* C₁₄H₁₅N₅O (P1̄, #2): r²SCAN+rVV10 volume 8.7 Å³/atom
* Mo₃W₃Pt₂ (C2, #5): HSEsol volume 15.2 Å³/atom
* Sc₄Ga₄O₁₁ (P1, #1): DFT-r2SCAN volume 10.6 Å³/atom
* CaRhSi₃ (I4mm, #107): DFT (LDA) volume 16.6 Å³/atom
* ErAl3(BO3)4 (R32): DFT-r2SCAN volume 8.9 Å³/atom; vs experiment: volume = 8.99 Å³/atom (296 K, diffraction)
* BTe (Fmm2, #42): rev-vdW-DF2 volume 21.1 Å³/atom
* Gd₂MnAl₄Si₂ (I4/mmm, #139): DFT-r2SCAN volume 18.8 Å³/atom
* C₁₀H₁₀Br₂N₂Pd (C2/m, #12), under biaxial strain of -2% in the (100) plane: rVV10 volume 11.7 Å³/atom